Rb2Sc(IO3)6 (R-3); r2SCAN; V_zz(Rb): 2.15 ×10²¹ V/m²; rubidium electric field gradient (EFG) asymmetry parameter: 0.00; absolute value of the nuclear quadrupole coupling constant of rubidium: 6.95 MHz; highest ν_NQR(Rb): 3.48 MHz; V_zz(Sc): -0.30 ×10²¹ V/m²; scandium electric field gradient (EFG) asymmetry parameter: 0.00
orthorhombic La3Cu2Sn3 (Cmcm); r2SCAN; DOS at E_F: 0.48 per eV per atom
orthorhombic ReP3 (Pnma); r2SCAN; hole mass along the a-axis: 0.39 mₑ; hole effective mass along the c axis: 0.64 mₑ; hole eff. mass (b direction): 0.84 mₑ
tetragonal Hf2MnFeIr2Al2 (P-4m2); r2SCAN; total magnetic moment per atom: 0.27 Bohr magnetons per atom
cubic Ti3ON3 (I-43m); r2SCAN; V_zz(Ti): -3.75 ×10²¹ V/m²; titanium electric field gradient (EFG) asymmetry parameter: 0.02; absolute value of the nuclear quadrupole coupling constant of titanium: 22.4 MHz; highest ν_NQR(Ti): 4.80 MHz; V_zz(O): 1.10 ×10²¹ V/m²; oxygen electric field gradient (EFG) asymmetry parameter: 0.00
Ca2La3NpN6 (P-1); r2SCAN; magnitude of the Np spin magnetic moment with spin-orbit coupling: 1.66 Bohr magnetons; net spin magnetic moment including spin–orbit interaction: 1.88 μB per formula unit
orthorhombic BaCaMgAsP (Cmc2_1), substitutional carbon on the arsenic site; r²SCAN+rVV10 with HSE06 band edges; unpaired electron count at charge +1: 2; unpaired electron count at charge 0: 1; unpaired electron count at charge -1: 0.00
tetragonal La2Pt4InGe3 (P-4m2); r2SCAN; total DOS at the Fermi energy calculated with SOC: 0.53 per eV per atom
ruarsite (RuAsS) (P21/c); HSE06 + SOC; electrical conductivity per relaxation time σ/τ of the undoped material at 900 K: 0.0012 ×10¹⁸ per Ω m s
monoclinic Rb2Hg2Te2Se (C2/m); r²SCAN+rVV10; ΔE(VB1–VB2): 0.05 eV
B-Ta2O5, substitutional gold on the tantalum site; r²SCAN with HSE06 band edges; free-to-bound emission linewidth at room temperature (electron capture in charge state -1): 0.70 eV
tetragonal Zr2MnGa8 (P4/mmm); r²SCAN + SOC; m_L(Zr) with spins along the c direction: 0.000 Bohr magnetons
Ca5PdAg2 (Pbam); r2SCAN; Drude plasma frequency: 3.14 eV; RMS Fermi velocity: 4.51 ×10⁵ m/s; ρ_0 × λ: 23.6 ×10⁻¹⁶ Ω m²; minimum plasma frequency: 2.54 eV; largest principal value of ω_p: 3.42 eV; resistivity × MFP along the best axis: 20.3 ×10⁻¹⁶ Ω m²
rhombohedral Ca2LaNiPt8 (R-3m); r2SCAN; C11: 267 GPa; C12: 126 GPa; C13: 94.7 GPa; C33: 256 GPa; C44: 56.1 GPa; C14: 8.3 GPa
tetragonal La2Au4ZnGa3 (P-4m2); r2SCAN; average Bader charge of La: 1.66 e; average Bader charge of Au: -1.12 e; average Bader charge of Zn: 0.25 e; average Bader charge of Ga: 0.30 e
monoclinic Sr3Pd2Sn4 (C2/m), (001) surface plane, top layer Sn, then Sr and, on the other side, top layer Pd, then Sn; r2SCAN; average surface energy: 0.63 J m-2; isotropic part of the mean tensile surface stress: 0.5 N/m
monoclinic Ga2Ti7O6 (C2/m), absolute temperature 600 K; r2SCAN; median phonon MFP for thermal transport: 18 nm; median group velocity of heat-carrying phonons: 3.5 km/s; median phonon scattering time for heat-carrying modes: 5.0 ps
Hf4PdGa (I422); AM05; density of states N(E) averaged over approximately E_F ± 0.2 eV: 0.979 states/eV per atom
SrGeO3 (P-1), electrons; r²SCAN + SOC; maximum power factor divided by relaxation time at room temperature: 2.7 ×10¹⁰ W/(m K² s); maximum power factor divided by relaxation time at 600 K: 7.5 ×10¹⁰ W/(m K² s); maximum power factor divided by relaxation time at 900 K: 14 ×10¹⁰ W/(m K² s)
LaY(BO3)2 (Pmc21); an estimate of Ce³⁺'s light (PBEsol ΔSCF and a learned potential's force constants, scaled to measurement); estimated photon energy of 5d → 4f emission from trivalent cerium: 3.74 eV
monoclinic BiAsSe3 (P2_1/m); r²SCAN+rVV10; NN As–Se separation: 2.45 Å; NN Bi–Se separation: 2.75 Å
tetragonal MgPtZn2 (I4/mmm); r2SCAN; free-carrier plasma frequency: 6.7 eV; ⟨v_F²⟩^(1/2): 1.09 ×10⁶ m/s; ω_log: 11 meV; Allen–Dynes root-mean-square phonon frequency ω_2: 16 meV; EPC constant λ × second moment of the phonon energy ⟨ω²⟩: 73 meV²; λ-weighted median phonon energy: 10 meV
orthorhombic BaPuS3 (Pnma); r²SCAN+rVV10; magnitude of the Pu spin magnetic moment with spin-orbit coupling: 3.74 Bohr magnetons; net spin magnetic moment including spin–orbit interaction: 3.84 μB per formula unit
orthorhombic Ni3Cr2O8 (C222_1); PBEsol+U; C44: 56.3 GPa; C55: 67.3 GPa; C66: 66.9 GPa